First-principles data

With r2SCAN, we obtain for Co3GeSe5 (P2/m) a cell volume per atom of 17 Å³/atom.

With r²SCAN+U, we obtain for MgV₂O₄ (I4₁/a, #88) a direction-averaged coefficient of linear thermal expansion (CLTE) at 300 K of 5.2 10⁻⁶/K, an average linear thermal expansion coefficient between 300 and 1000 K of 6.8 10⁻⁶/K, a full-QHA average linear expansion coefficient α at 300 K of 5.3 10⁻⁶/K, a Gruneisen constant at 300 K of 0.94, an isochoric temperature derivative of pressure at 300 K of 2.7 MPa/K and a zero-point volume expansion of 0.77 % of volume.

Calculations on Hf2CAs (P63/mmc) with r2SCAN yield an electric field gradient V_zz at Hf of -2.37 ×10²¹ V/m², an asymmetry parameter of the electric field gradient at Hf of 0.00, an absolute value of eQV_zz/h at the hafnium nucleus of 193 MHz, a maximum hafnium nuclear quadrupole resonance (NQR) frequency of 41.4 MHz, an electric field gradient V_zz at C of 0.12 ×10²¹ V/m² and an asymmetry parameter of the electric field gradient at C of 0.00.

Calculations on ThIr2 (Fd-3m) with r2SCAN yield an average net Bader charge per Th atom of 1.71 e and an average net Bader charge per Ir atom of -0.85 e.

Calculations on ilmenite FeTiO3 (R-3) with vdW-DF-cx yield a formation energy from the elements of -2.3 eV atom⁻¹. In the lab, it shows a formation enthalpy of -1236.6 kJ/mol (ilmenite, 298 K).

Calculations on Ba₂NiF₆ (I4/mmm, #139) with r²SCAN+U yield a second-order elastic constant C11 of 140 GPa, a second-order elastic constant C12 of 34.9 GPa, a second-order elastic constant C13 of 47.9 GPa, a second-order elastic constant C33 of 88.9 GPa, a second-order elastic constant C44 of 34.7 GPa and a second-order elastic constant C66 of 28.1 GPa.

With r2SCAN, we obtain for Li₄TiO₄ (lithium orthotitanate) (Cmcm, #63) an elastic shear modulus of 45.8 GPa, a Young's modulus of 117 GPa, a negative ratio of transverse to axial strain of 0.27, a ρ of 2.61 g/cm³, a bulk modulus under hydrostatic loading of 85.9 GPa and a universal anisotropy factor A_U of 0.26.

Calculations on wurtzite magnesium monoxide with PBEsol yield a cell volume per atom of 12 Å³/atom. In experiments on MgO (Fm-3m), the volume is 9.35 Å³/atom (300 K, diffraction).

Calculations on Mn₂GaC (R3m, #160) with r2SCAN yield a formation energy from the elements of -0.1 eV atom⁻¹.

With r²SCAN+rVV10, we obtain for Ra₃SeS₂ (P3̄m1, #164) an electric field gradient V_zz at Se of 0.96 ×10²¹ V/m², an asymmetry parameter of the electric field gradient at Se of 0.00, an electric field gradient V_zz at S of -0.184 ×10²¹ V/m², an asymmetry parameter of the electric field gradient at S of 0.00, an absolute value of eQV_zz/h at the sulfur nucleus of 0.308 MHz and a maximum sulfur nuclear quadrupole resonance (NQR) frequency of 0.154 MHz.

With r2SCAN, we obtain for Ta₄Pt(100) (I4/m, #87) (t_film = 7.1 Å) a WF of 3.7 eV.

Calculations on InAlP₂ (I4̄2d, #122) (+1.5% (001) biaxial strain) with HSE06 yield an a-axis lattice constant of 5.771 Å, a c lattice constant of 11.14 Å, a ρ of 3.646 g/cm³, an average nearest-neighbor distance ⟨d_NN⟩ of 2.429 Å, a shortest In–neighbor distance in the first coordination shell of 2.563 Å and a distance from In to its farthest first-shell neighbor of 2.563 Å.

With r2SCAN, we obtain for K₂AlInO₄ (P2/m, #10) (same cell size and shape as K₂ScInO₄) an average nearest-neighbor distance ⟨d_NN⟩ of 2.238 Å and a mean bond length between the Al site and its 6 nearest neighbours of 2.067 Å.

Calculations on CuSc₂AsS₂ (R3m, #160) with r2SCAN yield a formation energy from the elements of -1.5 eV atom⁻¹.

Calculations on Sr₃Te₂O₉ (P6₃/mmc, #194) with r²SCAN shifted to the HSE06 gap yield a direct absorption onset at α = 1 μm⁻¹ of 4.87 eV, a calculated absorption edge offset above E_g of 0.57 eV, a direct absorption onset at α = 10 μm⁻¹ of 5.60 eV, a direct absorption coefficient at 589 nm of 0.00 per μm and a limiting efficiency of a 0.5-micrometre-thick solar cell based on the direct absorption spectrum of 0.0 %.

Calculations on Zr₂TiAg(101) (P4/mmm, #123) (Zr termination above Ag) with r2SCAN yield a WF of 3.6 eV.

Calculations on a random alloy of AgIn₀.₈₇₅Ga₀.₁₂₅Se₂ (I4̄2d, #122) with r²SCAN+rVV10 yield a cell volume per atom of 27 Å³/atom.

Calculations on La₂CuAsS₅ (Cmc2₁, #36) with r2SCAN yield a K/G of 3.67, a speed of sound (longitudinal) of 4.33 km s⁻¹, a transverse speed of sound of 1.94 km s⁻¹, a mean acoustic wave velocity of 2.19 km s⁻¹, a θ_D of 232 K and a theoretical minimum κ_L of 0.58 W/mK.

With r²SCAN shifted to the HSE06 gap, we obtain for diopside-type CaMgGe₂O₆ a principal index of refraction at λ = 589 nm with vibration direction 22° from c of 1.75, a real part of the refractive index for E ∥ b at 589 nm of 1.77 and a n (λ = 589 nm, E at 37° to a) of 1.80.

With r2SCAN, we obtain for NbAsTe (C2/m) an electronic density of states near the Fermi level (within about 0.4 eV) of 0.576 states/eV per atom.

With r2SCAN, we obtain for a neutral Cu vacancy in Li2Cu2TiS4 (I-42m) (36-atom cell, from the pure elements) a defect formation enthalpy ΔH_f of 1.3 eV.

With r²SCAN+rVV10 with HSE06 band edges, we obtain for cubic Au(111) deposited on SiO₂(101) (P4₁2₁2) (remark: this method failed a lab check: a barrier's change between two metals on one substrate) an n-type Schottky barrier of 3.77 eV and a p-type Schottky barrier of 3.79 eV. In the lab, Au on SiO2 (amorphous) shows a Schottky barrier for electrons of 4.26 eV (film, SiO2 electron affinity taken as 0.9 eV, C-V).

With HSE06, we obtain for Ca2LaScCu2Se6 (P-1) (2 + 2 superlattice) a calculated band gap of 1.5 eV.

With r²SCAN with HSE06 band edges, we obtain for the Mg_Al defect in GaAl₃N₄ (Pm, #6) (on the 1a site, fractional coordinates 0.5, 0, 0.33) (remark: further charges may be stable) an unpaired electron count at charge 0 of 1 and an unpaired electron count at charge -1 of 0.00.